First-principles data

When LaZn$_2$Ge (P4/mmm) is calculated with DFT-r2SCAN, the average volume per atom is 21.7 Å³/atom.
We ran DFT (LDA) on GaScO$_3$ (R3m) and found that its average volume per atom is 11.2 Å³/atom.
When MnGaSi (I4/mmm) (+1% biaxial strain parallel to (001)) is calculated with SevenNet-0 (machine-learned potential), the average volume per atom is 13.7 Å³/atom.
Measurements on Li3BO3 (P21/c) find a volume of 8.74 Å³/atom (diffraction). When α-lithium orthoborate is calculated with DFT-r2SCAN, the average volume per atom is 8.6 Å³/atom.
When LaPdAl (P-6m2) is calculated with BEEF-vdW, the average volume per atom is 24.0 Å³/atom.
When LuGa$_2$Al$_4$P$_7$ (Imm2) is calculated with DFT-r2SCAN, the average volume per atom is 21.5 Å³/atom.
When Ba$_2$CuO$_2$F$_2$ (I4/mmm) is calculated with DFT-r2SCAN, the average volume per atom is 16.8 Å³/atom.
We ran DFT-r2SCAN on BaCdGa$_2$Al (I$\bar{4}$m2) and found that its average volume per atom is 23.7 Å³/atom.
When ScVO4 (I41/amd) is measured, the volume is 11.79 Å³/atom (296 K, diffraction). We ran DFT-HSE06 on zircon-type scandium vanadate (I4$_1$/amd) and found that its average volume per atom is 11.7 Å³/atom.
We ran r2SCAN+rVV10 on RhZn$_3$As$_3$ (C2/m) and found that its average volume per atom is 18.3 Å³/atom.
When Sc3ZnAl2 (P4/mmm) (-3% biaxial strain in the (110) plane) is calculated with SCAN+rVV10, the average volume per atom is 17.8 Å³/atom.
When Sb$_2$STe$_2$ (P2/m) (uniaxial [010] strain of -2%) is calculated with HSE06+D3, the average volume per atom is 29.6 Å³/atom.